First-principles data

- tetragonal BaTiO3(100)/tetragonal KrF2(101): r2SCAN+rVV10 shortest film–substrate distance 2.38 Å
- MnSbSe2Br (Pnma): r2SCAN+rVV10 average Mn Bader charge 1.23 e, average Sb Bader charge 1.06 e, average Se Bader charge -0.81 e, average Br Bader charge -0.67 e
- Ga4Co4Ca3 (I-43m): r2SCAN+SOC MAE/V -0.55 MJ/m³, MCA energy -0.17 meV per magnetic atom
- Ni2InSbO6 (R3), at 600 K: r2SCAN+U wavenumber below which modes carry 50% of the heat in a polycrystal with 100 nm grains 85 cm^-1, wavenumber below which modes carry 90% of the heat in a polycrystal with 100 nm grains 180 cm^-1
- In3AlAs4 (P-43m): r2SCAN+rVV10 dω/dP of the highest-frequency phonon 7.8 cm-1/GPa, mode Grüneisen parameter of the highest-frequency phonon 1.50, lowest mode Grüneisen constant from 50 cm-1 upwards -2.3, K 64 GPa
- YPd14In (P4/mmm): r²SCAN yttrium 4d density of states at the Fermi energy per eV per yttrium atom 0.13, palladium 4d density of states at the Fermi energy per eV per palladium atom 0.94, indium 5s density of states at the Fermi energy per eV per indium atom 0.078, indium 5p density of states at the Fermi energy per eV per indium atom 0.18
- Y3TeI7 (P3m1): HSE computed E_gap 3.00 eV
- SrSiN2 (P21/c): HSE computed minimum vertical gap between the valence and conduction bands 4.22 eV, computed E_gap with SO coupling 4.08 eV; vs observed: optical gap = 4.2 eV (roughly, at an unstated temperature), band gap = 4.2 eV (powder, diffuse reflectance)
- Sn2HgMgP4 (I-4): PBEsol+D3(BJ) volume 24.3 Å³/atom
- ordered Ba0.5Ca0.5Zn5 (Pmmm): r²SCAN absolute value of eQV_zz/h at the calcium nucleus 0.654 MHz, highest pure quadrupole resonance frequency of calcium 0.127 MHz
- LaMgPtAl (Cmc21): r²SCAN avg. Bader vol. (La) 24.0 Å³, avg. Bader vol. (Mg) 7.6 Å³, avg. Bader vol. (Pt) 36.9 Å³, avg. Bader vol. (Al) 19.0 Å³
- CuFe2F8·2H2O (C2/c): r2SCAN+U and HSE06 static relative permittivity 7.5
- HgPb4Se5 (I4/mmm): r2SCAN+rVV10 density of electronic states at εF 0.035 per eV per atom
- Sc3MgAg (Cmcm): r²SCAN density of electronic states at εF 0.72 per eV per atom
- Rb2WBr6 (C2/m): r2SCAN+U+rVV10 linear pressure coefficient of Eg -70.2 meV/GPa, computed volumetric deformation potential of the energy gap 1.25 eV, computed slope of the minimum direct gap vs. ln(V/V0) 0.84 eV, volume dependence of the magnetic moment, ∂ln m/∂ln V 0.07, bulk modulus 17.8 GPa
- CoNi2Si (F-43m): HSE (remark: without LO-TO splitting) highest optical phonon frequency at Γ 308 cm^-1
- Be2PF (R-3m): r2SCAN+rVV10 net spin moment 0.00 μB per atom
- ordered RaTe0.5Se0.5 (R-3m): r2SCAN+rVV10 average Ra Bader charge 1.46 e, average Te Bader charge -1.43 e, average Se Bader charge -1.48 e
- GaPtF6 (C2/m): LDA (remark: doubtful: it includes the strain energy of another functional's geometry) enthalpy of formation -1.94 eV atom⁻¹
- AgInGeS4 (I-4): r2SCAN+rVV10 root-mean-square displacement of sulfur along the c axis at 298 K 0.139 Å, 298 K rms displacement ⟨u_⊥c²⟩^(1/2) of sulfur atoms 0.123 Å
- scheelite WCaO4: an estimate of Ce³⁺'s light (r2SCAN+U ΔSCF and a learned potential's force constants) estimated Ce³⁺ Stokes shift 0.46 eV, predicted full width at half maximum of each of the two Ce³⁺ emission sub-bands at 300 K 300 meV
- SrSb2S4 (Cmcm): r2SCAN+rVV10 Sb–S nearest-neighbor distance 2.62 Å, Sr–S nearest-neighbor distance 2.92 Å
- Mn2Zn6Al (Fmmm): r²SCAN computed E_gap 0.00 eV
- GaRu4Zr2Sc (R-3m): r²SCAN elastic tensor component C11 285 GPa, elastic tensor component C12 128 GPa, elastic tensor component C13 146 GPa, elastic tensor component C33 276 GPa, elastic tensor component C44 86.0 GPa, elastic tensor component C14 13.5 GPa
- Hf4Si3AsTe4 (Pmm2): r²SCAN enthalpy of formation -0.82 eV atom⁻¹
- Hf5Mn4Ga (P4/mmm): r²SCAN computed E_gap 0.00 eV
- BiAuSr (P63/mmc): r2SCAN+rVV10 real part of the dielectric function at 633 nm 15, imaginary relative permittivity (2nk) at 633 nm 29
- UTl2RbBr6 (R3): HSE maximum absolute site-projected moment within U spheres 2.79 μB
- ordered Fe2Sb0.5As0.5 (Imma): GGA-PBEsol volume 13.9 Å³/atom
- Sn2Zr3Se8 (C2/m), Sn-on-Zr antisite, 2a site, fractional coordinates 0, 0, 0, growth limit where the defect forms most readily: r2SCAN+rVV10 with HSE06 band edges (remark: further charges may be stable) E_form at the VBM (q = 0) 0.30 eV, E_form at the VBM (q = -1) 0.95 eV, E_form at the VBM (q = -2) 1.52 eV
- Li2GeTe3 (Imm2): PET-OMat-S (machine-learned potential) (remark: doubtful: the cell is unstable against strain in DFT) G_VRH 7.10 GPa, E_VRH 19.26 GPa, ν (Hill average) 0.355, polycrystalline longitudinal sound velocity 2.752 km s⁻¹, transverse wave speed cT in a polycrystalline solid 1.303 km s⁻¹, elastic-constant Debye temperature TD 138.9 K
- ScHf4NbSi4 (P4/m): r²SCAN average Sc Bader charge 1.38 e, average Hf Bader charge 1.23 e, average Nb Bader charge 0.33 e, average Si Bader charge -1.66 e